Simulation summary

## ZnPtSc₂ in Fm3̄m
PBEsol results
formation enthalpy: -0.83 eV/atom

## AlOBr in Pmmn
PBE results
magnetic moment: 0.00 Bohr magnetons per atom

## Nb₄In₂O₁₁ in R3̄c
r2SCAN results
average volume per atom: 12.7 Å³ per atom

## In2GaAl2P5 in I-4m2
r2SCAN+rVV10 results
magnetic moment: 0.00 Bohr magnetons per atom

## Li2MgRu in Fm-3m
r2SCAN results
magnetic moment: 0.00 Bohr magnetons per atom

## TlMgAc in P6₃mc
PBE results
volumetric mass density: 7.96 g cm⁻³
energy relative to competing phases: 28 meV per atom
atomisation energy per atom: 2.71 eV/atom
N(EF): 0.17 per eV per atom

## InPd₂Li in I4/mmm
r2SCAN results
line resistivity at 8 nm linewidth and 300 K (square cross-section, r2SCAN): 10.9 micro-ohm cm

## MoPBr, sheet
r2SCAN results
remark: doubtful
IP: 3.51 eV

## Ba4Cl5F3 in P-43m
LDA results
average volume per atom: 26.6 Å³ per atom

## AgCd2IO6 in R3
r2SCAN results
formation enthalpy: -0.73 eV/atom

## alpha-Hf
PBEsol results
average volume per atom: 21.6 Å³ per atom
experimental value: volume 22.35 Å³/atom (diffraction)

## RhLaH₃ in Cmcm
r2SCAN results
average volume per atom: 11.7 Å³ per atom

## BiB₃O₆ in C2
HSE06 with spin-orbit coupling results
HSE06 band-gap energy (SOC included): 4.78 eV
HSE06 spin splitting at the valence band maximum: 52 meV
HSE06 Rashba coefficient αR at the VBM: 0.44 eV Å
fraction of the valence-band-edge spin texture along a single axis (HSE06): 100 %
HSE06 overall share of valence-band-edge spins along a single axis: 100 %
spin splitting at the bottom of the conduction band with the HSE06 hybrid functional: 108 meV
experimental value: band gap 4.55 eV (single crystal)

## GaBAs₂ in P4̄m2, biaxially strained by +1.2% in the (001) plane
PBEsol results
polycrystalline shear wave velocity: 3.522 km/s
Debye temperature from elastic wave velocities: 441.2 K

## RhCaBN in P4/nmm
PBEsol with the coupling to phonons results
Sommerfeld coefficient: 3.13 mJ/(mol K²)

## Ga₂Co₂Ba₄O₁₁ in R3̄m
r2SCAN+U results
volumetric mass density: 6.05 g cm⁻³
energy relative to competing phases: 76 meV per atom